DFT results

Cu₅Sn (space group C2, #5) by r²SCAN => bulk modulus B 138 GPa
1T-ZrSe2 (space group P-3m1) by r2SCAN+D3(BJ) => bulk modulus B 35 GPa
TaFe2B (space group Cmcm) by r²SCAN => bulk modulus B 239 GPa
Pb₂ZnSnSe₄ (space group P2/m, #10) by GGA-PBEsol => bulk modulus B 58 GPa
δ-GaSe (space group P63mc) by r2SCAN+rVV10 => bulk modulus B 32 GPa; vs lab value: GaSe (P-6m2): bulk modulus = 28.6 GPa (the Reuss average, which is a lower bound, from measured elastic constants)
Nb₆W₅Al (space group Immm, #71) by r²SCAN => bulk modulus B 225 GPa
Mn3Ti5N5 (space group P4/mmm) by r²SCAN => bulk modulus B 188 GPa
Ga₄InAl₂N₇ (space group R3m, #160) by PET-MAD-S 1.6 (machine-learned potential) => bulk modulus B 244 GPa
Ti2MoAu (space group Fm-3m) by r²SCAN => bulk modulus B 180 GPa
Ti₂W₂Mn (space group I4/mmm, #139) by r²SCAN => bulk modulus B 153 GPa
CrVO4-type vanadium(III) phosphate (space group Cmcm, #63) by r2SCAN+U => bulk modulus B 119 GPa
mitrofanovite Pt₃Te₄ by r2SCAN+rVV10 => bulk modulus B 65 GPa
ZrAl₂B₆ (space group R3̄m, #166) by PET-OMAD-S (machine-learned potential) => bulk modulus B 196 GPa
Mg₅Se₂Te₃ (space group R3m, #160) by GGA-PBEsol => bulk modulus B 40 GPa
ZrNb₃Fe₈ (space group P3m1, #156) by r²SCAN => bulk modulus B 161 GPa
Mo₂GeB (space group P6₃/mmc, #194) by r²SCAN => bulk modulus B 222 GPa
ZnGeN2 (space group R3m) by PET-OMAD-S (machine-learned potential) => bulk modulus B 158 GPa
Ba2TiSe4 (space group I4/mmm) by r2SCAN+rVV10 => bulk modulus B 55 GPa
CrRuIrGa (space group F4̄3m, #216) by r²SCAN => bulk modulus B 252 GPa
ScBiAl₂O₆ (space group R3, #146) by PET-OMAD-S (machine-learned potential) => bulk modulus B 168 GPa
CaTaRh (space group P4/nmm, #129) by r²SCAN => bulk modulus B 77 GPa
Ta₈Co₃C (space group P422, #89) by GGA-PBEsol => bulk modulus B 249 GPa
Ba₃Fe₂ScO₉ (space group P3̄m1, #164) by r2SCAN+U => bulk modulus B 135 GPa
LaBiO₂S (space group P2₁/m, #11) by r²SCAN => bulk modulus B 74 GPa